MgB2 (P6/mmm, Z = 1, powder, 298 K, X-ray diffraction) by measurement -> unit-cell volume 29.06 Å³
MgO (Fm-3m, 8 atoms per cell, 300 K, diffraction) by measurement -> unit-cell volume 74.78 Å³
TiCl3 (α, R-3, hexagonal axes, Z = 6, 298 K) by measurement -> unit-cell volume 567.6 Å³
Nb6Co16Si7 (Mg6Cu16Si7 type, Fm-3m, 116 atoms per cell) by measurement -> unit-cell volume 1418 Å³
ScAuGa (Pnma, Z = 4, Guinier powder XRD) by measurement -> unit-cell volume 217.6 Å³
PrRe2 (MgZn2 type (C14), P63/mmc, 12 atoms per cell) by measurement -> unit-cell volume 217.1 Å³
Gd3Ga5O12 (garnet, Ia-3d, Z = 8, flux grown) by measurement -> unit-cell volume 1896 Å³
Mn2NiGa (cubic austenite, F-43m, Z = 4) by measurement -> unit-cell volume 205.4 Å³